Computed values

* C28H24N2O2S (#5): r2SCAN+rVV10 elastic constant (C44) 6.2 GPa, elastic constant (C55) 6.1 GPa, elastic constant (C66) 1.0 GPa, elastic constant (C15) 3.1 GPa, elastic constant (C25) -0.8 GPa, elastic constant (C35) -3.7 GPa
* ordered Cs1.5K0.5LiP (#6): DFT (r2SCAN) (remark: without LO-TO splitting) top optical phonon 512 cm-1
* Cd2Se4Sn (#82): r2SCAN+rVV10 net moment 0.00 μB/atom
* O6RuSrTe (#149), F_O center, 1 in every 18 substituted: AM05 net spin moment of the cell 5 μB, largest spin moment on one atom 1.230 μB
* Al3Ga3S3Se2Te (#157), (0001) biaxial strain, ε∥ = +2%, ε⊥ = 0: HSE06+D3(BJ) lowest optical phonon at the zone centre (negative if imaginary) 68.59 cm⁻¹
* C8H6N2O2S4 (#2), at 1.5 GPa: rVV10 calculated band gap 0.86 eV
* NiAsP (P21/c): DFT (r2SCAN) permittivity at 633 nm (ε1) 13, permittivity at 633 nm (ε2) 32
* USeI (Pmmn): r2SCAN+rVV10 band centre from the valence band top (filled shells, I 5p) -3.36 eV
* Ir2Te2BrCl (Pmm2): r2SCAN+rVV10 quadrupole coupling size (Cl) 29.6 MHz, highest NQR line (Cl) 15.5 MHz
* wurtzstannite Cu2GeHgS4: DFT (r2SCAN) bulk modulus 76 GPa
* C16H16ClNO2 (P-1): r2SCAN+rVV10 hole mass (at 20° from the normal to the bc plane) 4.8 m_e, hole mass (at 5° from [101]) 6.8 m_e, hole mass (at 5° from b) 18 m_e
* Pd6Pt2Sb (Immm): DFT (r2SCAN) reflectance (450 nm) 60 %, reflectance (550 nm) 63 %, reflectance (633 nm) 65 %, reflectance (650 nm) 65 %
* Ag3O4V (#218): hybrid DFT (HSE06) calculated band gap 2.09 eV
* SSr3Te2 (#164), (10-10) surface, top layer Sr (out of SrTe), then Te (out of SrTe) and SrS, from the bulk band edges: r2SCAN+rVV10 surface electron affinity 0.95 eV
* CaCo2O12Si4 (#5): r2SCAN+U mean Bader basin volume (Ca) 11.2 Å³, mean Bader basin volume (Co) 7.7 Å³, mean Bader basin volume (Si) 2.8 Å³, mean Bader basin volume (O) 14.4 Å³
* Br2Zn (#142), Cu_i center: r2SCAN+rVV10 with HSE06 band edges transition level above valence band (+1/-1) 3.54 eV
* InGa2AlSb4 (I-42m): rVV10 elastic constant C44 30.60 GPa, Poisson's ratio (Hill average) 0.264, Vickers hardness (empirical estimate) 3.614 GPa, longitudinal speed of sound in a polycrystal 3.868 km/s, transverse speed of sound in a polycrystal 2.191 km/s, elastic Debye temperature 228.5 K
* BCo2LaP (#107), neutral V_P center, 25-atom simulation cell: PBEsol+DMFT largest lasting moment of a d shell in the paramagnet 0.146 μB, largest instantaneous moment of a d shell 1.426 μB
* OTi6 (#162), [0001] axis strained uniaxially by +1.2%: DFT (r2SCAN) lattice constant a 5.090 Å, lattice constant c 4.784 Å, density 4.691 g/cm³, mean distance to the nearest neighbour 2.093 Å, shortest distance from O to its first shell of neighbours 2.093 Å, longest distance from O to its first shell of neighbours 2.093 Å; vs expt.: unstrained OTi6 (P-31m): a = 5.13, c = 4.74 Å (diffraction)
* Ga2TaTi4V (#139), (001) biaxial strain, ε∥ = +2%, ε⊥ = 0: v2-sregTM calculated band gap 0.00 eV
* F6MgTi (#225): TM energy of formation -3.54 eV/atom
* Ni15Ti4O24 (P-3m1): DFT (r2SCAN) Curie Weiss temperature -180 K
* As6Ca5Sn2 (#55), O_As center, Wyckoff site 4h, x = 0.07, y = 0.39, z = 0.5: r2SCAN+rVV10 with HSE06 band edges transition level above valence band (+1/-1) 0.63 eV, transition level below conduction band (+1/-1) 0.17 eV
* C18H12F4 (#2), +2% strain along the [010] axis, no transverse cell relaxation: r2SCAN+D3(BJ) energy relative to the unstrained cell 0.332 meV/atom, uniaxial stress, positive in tension 0.400 GPa